Calculated properties

[r2SCAN+rVV10] Ag2MgSiSe4 [I-42m]: bulk modulus K = 57 GPa
[r2SCAN+rVV10] Li2Mg[B6O7(OH)6]2·2H2O [P-1]: bulk modulus K = 33 GPa
[r2SCAN+U] monoclinic WO2 [P21/c]: bulk modulus K = 238 GPa
[r2SCAN+rVV10] half-Heusler HfCoSb: bulk modulus K = 157 GPa
[r²SCAN] ordered BeTe0.5S0.5 [I-42d]: bulk modulus K = 75 GPa
[r²SCAN] C40 VSi2 [P6222]: bulk modulus K = 188 GPa [experimental value: bulk modulus 167.2 GPa (single crystal, Hill average of measured single-crystal elastic constants)]
[r²SCAN] VZnGa2 [I-4m2]: bulk modulus K = 121 GPa
[r²SCAN] SrMg3O4 [Cmmm]: bulk modulus K = 138 GPa
[r²SCAN] Al2Si2S5O [Cm]: bulk modulus K = 85 GPa
[r²SCAN] CsNa2Bi [R-3m]: bulk modulus K = 10 GPa
[r2SCAN+U] Na2NiO3 [Fddd]: bulk modulus K = 121 GPa
[r²SCAN] WCrAsO [P4/nmm]: bulk modulus K = 118 GPa
[r²SCAN] CaMn4P2 [Cmmm]: bulk modulus K = 69 GPa
[r²SCAN] NbVB2 [Amm2]: bulk modulus K = 275 GPa
[MACE-MPA-0 (machine-learned potential)] RhSnS [P21/c]: bulk modulus K = 119 GPa
[r2SCAN+rVV10] NiCo2Te6 [P-31m]: bulk modulus K = 52 GPa